DFT results

Q: What does r²SCAN give for As2Co3Zr in C2/m?
A: The E_hull is 52 meV/atom, the cohesive energy of the solid is 4.73 eV per atom, the DOS at EF is 0.38 per eV per atom, the γ_bare is 5.34 mJ/(mol K²) and the crystallographic density Dx is 8.51 g/cc.

Q: What does r²SCAN give for B2Ru5ZnZr2 in P4/mbm?
A: The E_hull is 0.0 meV/atom, the cohesive energy of the solid is 6.24 eV per atom, the DOS at EF is 0.71 per eV per atom, the γ_bare is 16.8 mJ/(mol K²) and the crystallographic density Dx is 9.67 g/cc.

Q: What does r²SCAN give for Al2Ga2Nd in I4/mmm?
A: The E_hull is 4 meV/atom, the DOS at EF is 0.40 per eV per atom, the γ_bare is 4.75 mJ/(mol K²) and the crystallographic density Dx is 5.72 g/cc.

Task: estimate the r²SCAN result for Y4GaCTe in Cmcm.
Answer: E_hull 100 meV/atom, cohesive energy of the solid 4.97 eV per atom, DOS at EF 0.56 per eV per atom, γ_bare 9.17 mJ/(mol K²), crystallographic density Dx 5.37 g/cc and heat of formation with spin-orbit effects included -0.792 eV per atom

Task: estimate the r²SCAN result for GeMnTm in P-62m.
Answer: E_hull 13 meV/atom, DOS at EF 0.71 per eV per atom, γ_bare 5.01 mJ/(mol K²), crystallographic density Dx 8.60 g/cc and μ_net without 4f moments 0.00 μB per formula unit

Task: estimate the r²SCAN result for Hf3Sn2Ti4 in C2/m.
Answer: E_hull 66 meV/atom, cohesive energy of the solid 5.16 eV per atom, DOS at EF 0.59 per eV per atom, γ_bare 12.60 mJ/(mol K²), crystallographic density Dx 8.99 g/cc and heat of formation with spin-orbit effects included -0.234 eV per atom

Q: What does r2SCAN+rVV10 give for Sb4Sr3Zn2 in C2/m?
A: The E_hull is 10 meV/atom, the cohesive energy of the solid is 3.13 eV per atom, the DOS at EF is 0.10 per eV per atom, the γ_bare is 2.16 mJ/(mol K²), the crystallographic density Dx is 5.49 g/cc and the heat of formation with spin-orbit effects included is -0.863 eV per atom.

As measured, InTe (I4/mcm) has a formation enthalpy of -71.2 kJ/mol (298.15 K, direct synthesis in a calorimetric bomb). As measured, InTe (tetragonal, I4/mcm) has a density of 6.29 g/cm³.
Task: estimate the r2SCAN+rVV10 result for indium monotelluride (InTe) in Fm-3m.
Answer: E_hull 48 meV/atom, cohesive energy of the solid 2.97 eV per atom, DOS at EF 0.45 per eV per atom, γ_bare 2.10 mJ/(mol K²), crystallographic density Dx 6.79 g/cc and heat of formation with spin-orbit effects included -0.385 eV per atom

Q: What does r²SCAN give for Hf6AuAs2 in P-62m?
A: The E_hull is 80 meV/atom, the cohesive energy of the solid is 5.94 eV per atom, the DOS at EF is 0.50 per eV per atom, the γ_bare is 10.53 mJ/(mol K²), the crystallographic density Dx is 13.28 g/cc and the heat of formation with spin-orbit effects included is -0.696 eV per atom.

Q: What does r²SCAN give for ScTi3 in Cmcm?
A: The E_hull is 77 meV/atom, the cohesive energy of the solid is 4.44 eV per atom, the DOS at EF is 0.74 per eV per atom, the γ_bare is 6.96 mJ/(mol K²) and the crystallographic density Dx is 4.16 g/cc.

Q: What does r²SCAN give for GaMg3Pt12 in P4/mmm?
A: The E_hull is 5 meV/atom, the cohesive energy of the solid is 5.34 eV per atom, the DOS at EF is 0.83 per eV per atom, the γ_bare is 31.2 mJ/(mol K²), the crystallographic density Dx is 17.08 g/cc and the heat of formation with spin-orbit effects included is -0.553 eV per atom.

Task: estimate the r²SCAN result for Ba2InNi4Sn in P-3m1.
Answer: E_hull 134 meV/atom, cohesive energy of the solid 3.78 eV per atom, DOS at EF 0.69 per eV per atom, γ_bare 13.12 mJ/(mol K²), crystallographic density Dx 6.61 g/cc and heat of formation with spin-orbit effects included -0.243 eV per atom